Calculated properties

Formula, Space group, Functional, Remark, Result, expt.
bcc Fe, "Im-3m, cubic", LAK, doubtful, shear modulus (Hill average) 66.66 GPa; Young's modulus (Hill average) 174.5 GPa; elastic constant C11 197.1 GPa; elastic constant C12 130.0 GPa; elastic constant C44 105.2 GPa; Poisson's ratio (Hill average) 0.309, "shear modulus = 81.6 GPa (293 K), Young's modulus = 210 GPa (α, 293 K), C11 = 230 GPa (bcc), C12 = 140 GPa (α, 298 K), C44 = 112 GPa (α, single crystal, 293 K, ultrasonic), Poisson's ratio = 0.3 (298 K)"
TiCuAl, "F-43m, cubic", LDA, -, shear modulus (Hill average) 65.02 GPa; Young's modulus (Hill average) 166.6 GPa; elastic constant C11 210.7 GPa; elastic constant C12 84.68 GPa; elastic constant C44 66.40 GPa; Poisson's ratio (Hill average) 0.281, -
Li₂Zn₂AsP, "P-4m2, tetragonal", PBEsol, -, shear modulus (Hill average) 49.13 GPa; Young's modulus (Hill average) 117.7 GPa; highest zone-centre vibration of the computed cell 398.6 cm⁻¹; energy of mixing from LiZnP and LiZnAs in the F-43m structure 4.764 meV/atom; Poisson's ratio (Hill average) 0.198; longitudinal speed of sound in a polycrystal 5.501 km/s, -
2H-CuAlO₂, "P6₃/mmc, hexagonal", PET-OMAD-S (machine-learned potential), -, shear modulus (Hill average) 76.60 GPa; Young's modulus (Hill average) 201.2 GPa; elastic constant C11 293.5 GPa; elastic constant C12 80.44 GPa; elastic constant C13 93.28 GPa; elastic constant C33 570.5 GPa, -
zinc blende GeC, -, GFN1-xTB (tight binding), -, shear modulus (Hill average) 108.5 GPa; Young's modulus (Hill average) 265.1 GPa; elastic constant C11 265.8 GPa; elastic constant C12 105.2 GPa; elastic constant C44 132.7 GPa; Poisson's ratio (Hill average) 0.222, -
rock-salt PbTe, Fm-3m, PBEsol, -, shear modulus (Hill average) 27.12 GPa; Young's modulus (Hill average) 67.76 GPa; elastic constant C11 125.6 GPa; elastic constant C12 4.71 GPa; elastic constant C44 14.79 GPa; highest zone-centre vibration of the computed cell 81.36 cm⁻¹, "shear modulus = 21.1 GPa (rock salt, ultrasonic sound velocity), Young's modulus = 56.9 GPa, C11 = 105.3 GPa (single crystal, 300 K), C12 = 7.64 GPa (altaite, 298 K), C44 = 13.1 GPa (single crystal)"
half-Heusler TaFeSb, -, PET-OMat-S+D3(BJ) (machine-learned potential), -, shear modulus (Hill average) 89.25 GPa; Young's modulus (Hill average) 229.2 GPa; elastic constant C11 338.5 GPa; elastic constant C12 95.58 GPa; elastic constant C44 72.48 GPa; Poisson's ratio (Hill average) 0.284, -
Si, Ia-3, PET-MAD-S 1.6 (machine-learned potential), -, shear modulus (Hill average) 64.39 GPa; Young's modulus (Hill average) 154.5 GPa; energy relative to the diamond structure 196.9 meV/atom; Poisson's ratio (Hill average) 0.200; Vickers hardness (empirical estimate) 9.722 GPa; longitudinal speed of sound in a polycrystal 8.217 km/s, "Si (Fd-3m): Young's modulus = 162 GPa, Poisson's ratio = 0.22 (polycrystal, polysilicon), microindentation hardness = 1150 kgf/mm², longitudinal speed of sound = 9.04 km/s; Si (phase not stated): shear modulus = 66.5 GPa (isotropic average)"